Calculations on FeAl(BO3)2 in R32 with r²SCAN+U yield a largest atomic moment of 4.05 μB, a magnetisation of 0.00 T and a lead of parallel spins over the best other order of -63 meV per magnetic atom.
With r²SCAN+U, we obtain for Ca5MnO6 in C2/m a largest atomic moment of 4.35 μB, a magnetisation of 0.00 T and a lead of parallel spins over the best other order of -2 meV per magnetic atom.
Calculations on La3PbRu in Cmcm with r2SCAN yield a largest atomic moment of 0.06 μB, a magnetisation of 0.04 T and a size of the spin polarisation at Fermi level of 20 %.
With r²SCAN+U, we obtain for o-LiMnO2 a largest atomic moment of 3.27 μB, a magnetisation of 0.00 T and a lead of parallel spins over the best other order of -93 meV per magnetic atom. Experiment gives it an ordered moment of 3.69 μB (for Mn, at 11 K, by neutron diffraction, on a powder).
Calculations on CuP2PdV in C2/m with r²SCAN+rVV10 yield a largest atomic moment of 1.33 μB, a magnetisation of 0.00 T, a size of the spin polarisation at Fermi level of 0.00 % and a lead of parallel spins over the best other order of -13 meV per magnetic atom.
Calculations on MgO6Ru2 in P4_2/mnm with r2SCAN yield a largest atomic moment of 1.26 μB, a magnetisation of 0.00 T and a lead of parallel spins over the best other order of -224 meV per magnetic atom.
With r²SCAN+rVV10, we obtain for KMnSb in P4/nmm a largest atomic moment of 4.25 μB, a magnetisation of 0.00 T and a lead of parallel spins over the best other order of -285 meV per magnetic atom. In the lab, KMnSb (P4/nmm) shows an ordered moment of 4 μB (for Mn, 11 K, neutron powder diffraction).
Calculations on orthorhombic perovskite FeO3Tm with r²SCAN+U (remark: 4f moments left out) yield a largest atomic moment of 3.93 μB, a magnetisation of 0.00 T and a lead of parallel spins over the best other order of -202 meV per magnetic atom. When FeO3Tm (Pnma) is measured, the saturation magnetisation is 0.014 T (orthoferrite, weak net moment).
With r2SCAN, we obtain for Fe6Ga6Mn in R-3m (remark: the magnetic order is undecided) a largest atomic moment of 3.45 μB, a magnetisation of 1.21 T, a size of the spin polarisation at Fermi level of 51 % and a lead of parallel spins over the best other order of 2 meV per magnetic atom.
With r2SCAN, we obtain for F4LiV in P2_1/c (remark: the magnetic order is undecided) a largest atomic moment of 1.51 μB, a magnetisation of 0.36 T and a lead of parallel spins over the best other order of 0.0 meV per magnetic atom.
Calculations on MnN3Nb2 in P-62m with r2SCAN yield a largest atomic moment of 3.46 μB, a magnetisation of 0.00 T, a size of the spin polarisation at Fermi level of 0.00 % and a lead of parallel spins over the best other order of -113 meV per magnetic atom.
With r²SCAN+U, we obtain for tavorite FFeO4S in C2/c a largest atomic moment of 4.04 μB, a magnetisation of 0.00 T and a lead of parallel spins over the best other order of -62 meV per magnetic atom. In experiments on FFeO4S (C2/c), the ordered moment is 4.32 μB (for Fe, at 2 K, by neutron diffraction).
With r2SCAN, we obtain for AuFe4Pt3 in P4/mmm a largest atomic moment of 3.26 μB, a magnetisation of 1.43 T, a size of the spin polarisation at Fermi level of 53 % and a lead of parallel spins over the best other order of 43 meV per magnetic atom.
With r2SCAN, we obtain for Dy3Fe2Si3 in Cmcm (remark: 4f moments left out) a largest atomic moment of 2.40 μB, a magnetisation of 0.00 T, a size of the spin polarisation at Fermi level of 0.00 % and a lead of parallel spins over the best other order of -53 meV per magnetic atom.
With r2SCAN, we obtain for N3Sc4Zn in P6_3/mmc a largest atomic moment of 0.04 μB, a magnetisation of 0.03 T and a size of the spin polarisation at Fermi level of 42 %.
Calculations on Fe2O(SO4)2·8H2O in P-1 with r²SCAN+U+rVV10 yield a largest atomic moment of 3.77 μB, a magnetisation of 0.00 T and a lead of parallel spins over the best other order of -171 meV per magnetic atom.